{"formula": "Cs2GeTe3O12", "sg": "R-3m, rhombohedral", "xc": "r2SCAN with the gap of HSE06, with independent particles", "thin-film extinction coefficient (k) at λ = 248 nm": 0.27, "optical constant n of the film at a wavelength of 248 nm": 2.01}
{"formula": "Ta3TiC4", "sg": "Pm-3m, cubic", "xc": "r²SCAN", "cell volume per atom [Å³ per atom]": 10.9}
{"formula": "BaMnRhAs2", "sg": "I-4m2, tetragonal", "xc": "r²SCAN", "abs(C_Q) for As [MHz]": 74.3, "highest nuclear quadrupole resonance frequency of arsenic [MHz]": 39.1}
{"formula": "In2SnTe", "sg": "R3m, rhombohedral", "xc": "r2SCAN+rVV10", "bulk modulus B [GPa]": 37}
{"formula": "Ta3Nb4", "sg": "I4/mmm, tetragonal", "case": "W_Ta (site 1 of 2), sublattice concentration 1/15", "xc": "HSE", "D(E) averaged from about 0.4 eV below to about 0.4 eV above E_F [states/eV per atom]": 1.114}
{"formula": "Ag4Fe2Sn2Se7S", "sg": "Pm, monoclinic", "case": "at a pressure of 4 GPa", "xc": "HSE12s", "calculated direct band gap [eV]": 1.346, "maximum local spin moment [μB]": 3.579}
{"formula": "Pnma YF3(101) on Fm-3m CdF2(111)", "xc": "r2SCAN+rVV10", "work per unit area to separate the interface into two free surfaces [J/m^2]": 0.825, "minimum distance across the interface d_min [Å]": 2.17, "interface dipole Δ [eV]": 0.368}
{"formula": "Tl4OTe", "sg": "P2_1/m, monoclinic", "xc": "r2SCAN+rVV10", "electronic density of states at the Fermi level N(E_F) [per eV per atom]": 0.018}
{"formula": "Mg5Ni6Ga", "sg": "Immm, orthorhombic", "xc": "r²SCAN", "electronic density of states at the Fermi level N(E_F) [per eV per atom]": 0.35}
{"formula": "PdAuAl", "sg": "P-1, triclinic", "xc": "r²SCAN", "avg. Im ε_inter for λ from 800 to 2500 nm": 33}
{"formula": "Ni2Ga2Sn", "sg": "P-3m1, trigonal", "xc": "HSE03", "remark": "without LO-TO splitting", "highest phonon wavenumber at q = 0 (without LO–TO splitting) [cm-1]": 257}
{"formula": "TaW2As", "sg": "P4/nmm", "xc": "r²SCAN", "E_f [eV per atom]": -0.20}
{"formula": "BaCaAuBi", "sg": "F-43m, cubic", "xc": "r²SCAN", "cell volume per atom [Å³ per atom]": 32.0}
{"formula": "TiPt3SiGe", "sg": "P-6m2, hexagonal", "xc": "optB88-vdW", "remark": "doubtful: the smearing may have much effect on the result", "magnetic moment per atom [Bohr magnetons per atom]": 0.00}
{"formula": "Cs6Au3HBr2", "sg": "C2/m, monoclinic", "xc": "r2SCAN+rVV10", "abs(C_Q) for Br [MHz]": 4.64, "highest nuclear quadrupole resonance frequency of bromine [MHz]": 2.33}
{"formula": "BaPt2AsSb", "sg": "P21/m", "xc": "r²SCAN", "smallest interatomic separation [Å]": 2.555}
{"formula": "Mg3PdAl3SnGe", "sg": "P-6", "xc": "HSE", "E_f [eV per atom]": -0.36}
{"formula": "Zr2CoGa3", "sg": "P6_3/mmc, hexagonal", "case": "(10-10) face, 4.5 Å thick film", "xc": "EV93", "WF [eV]": 3.21}
{"formula": "columbite-type magnesium niobate", "case": "temp. 600 K", "xc": "r²SCAN", "κ_ph [W/m-K]": 3.3, "isotopically pure lattice thermal conductivity [W/m-K]": 3.3, "polycrystalline lattice thermal conductivity (100 nm grain size) [W/m-K]": 2.8, "phonon thermal diffusivity [mm²/s]": 1.0, "ρc_v [MJ/(m³ K)]": 3.34, "anharmonic phonon linewidth as a percentage of phonon frequency (weighted by heat capacity)": 3.9}
{"formula": "BaCu3O4", "sg": "P4/mmm, tetragonal", "case": "double counting: following, kelvin: 600", "xc": "PBEsol+DMFT at 600 K", "magnetic-ion PDOS normalized to the total DOS at the poorer DMFT gap edge (0 when the gap is absent or determined by a wide band) [%]": 74}
{"formula": "Fe5CoAl6", "sg": "P2/m", "case": "(001) surface, ending in FeCoAl2 over 2 Al", "xc": "r²SCAN", "WF [eV]": 4.55}
{"formula": "6H-BaTcO3", "sg": "P63/mmc", "xc": "r²SCAN", "mean atoms-in-molecules (AIM) charge on Ba [e]": 1.61, "mean atoms-in-molecules (AIM) charge on Tc [e]": 2.04, "mean atoms-in-molecules (AIM) charge on O [e]": -1.21}
{"formula": "Ba2CaPd2", "sg": "Immm, orthorhombic", "xc": "r²SCAN", "ε_2 at 0.5 eV excluding the intraband (Drude) term": 29, "ε_2 at 0.75 eV excluding the intraband (Drude) term": 22, "ε_2 at 1 eV excluding the intraband (Drude) term": 23, "ε_2 at 1.25 eV excluding the intraband (Drude) term": 19, "ε_2 at 1.5 eV excluding the intraband (Drude) term": 16, "ε_2 at 2 eV excluding the intraband (Drude) term": 12}
{"formula": "Cr2RhTe6", "sg": "P-31m, trigonal", "xc": "r2SCAN+rVV10", "elastic tensor component C11 [GPa]": 77.0, "elastic tensor component C12 [GPa]": 35.1, "elastic tensor component C13 [GPa]": 31.5, "elastic tensor component C33 [GPa]": 46.2, "elastic tensor component C44 [GPa]": 12.8, "elastic tensor component C15 [GPa]": 6.0}
{"formula": "CdSnCl6", "sg": "R-3, rhombohedral", "xc": "HSE", "E_f [eV per atom]": -1.03}
{"formula": "Mg8Pd2Ga", "sg": "Cm, monoclinic", "xc": "r²SCAN", "EFG tensor eigenvalue V_zz for Ga [×10²¹ V/m²]": 2.60, "Ga-site field-gradient asymmetry parameter": 0.57, "abs(C_Q) for Ga [MHz]": 10.7, "highest nuclear quadrupole resonance frequency of gallium [MHz]": 5.65}
{"formula": "LiCuPdF6", "sg": "Pc, monoclinic", "xc": "r2SCAN+U", "energy above the hull (EAH) [meV atom⁻¹]": 19, "calculated density [g/cc]": 4.73}
{"formula": "barium monogermanide", "sg": "Cmcm, orthorhombic", "xc": "r²SCAN", "relative increase in electrical resistivity with temperature at 300 K [% per K]": 0.35, "electrical resistivity at 77 K [micro-ohm cm]": 13, "300 K resistivity of a 8 nm line along the most conductive of the three axes [micro-ohm cm]": 66, "current-weighted MFP at 300 K [nm]": 12, "transport relaxation time τ_tr (Drude model, 300 K) [fs]": 23, "electronic contribution to the thermal conductivity at 300 K (Wiedemann–Franz law) [W/m-K]": 11}
{"formula": "Fm-3m AcH2(110) on Immm CsS(101)", "xc": "r2SCAN+rVV10", "remark": "this method failed a lab check: work of separation", "work per unit area to separate the interface into two free surfaces [J/m^2]": 1.92}
{"formula": "strontium gadolinium tantalate", "sg": "C2/m, monoclinic", "xc": "r²SCAN", "nearest-neighbour Ta–O distance [Å]": 1.99, "nearest-neighbour Gd–O distance [Å]": 2.27, "nearest-neighbour Sr–O distance [Å]": 2.50}
{"formula": "MgZn2O3", "sg": "P3m1", "case": "+2% biaxial strain in the (0001) plane", "xc": "r2SCANh", "calculated direct band gap [eV]": 2.602, "measured": "MgZn2O3 (alloy, P63mc): band gap 3.99 eV (film, optical transmission)"}
{"formula": "LaZrN2", "sg": "R-3m, rhombohedral", "xc": "r²SCAN", "cell volume per atom [Å³ per atom]": 14.6}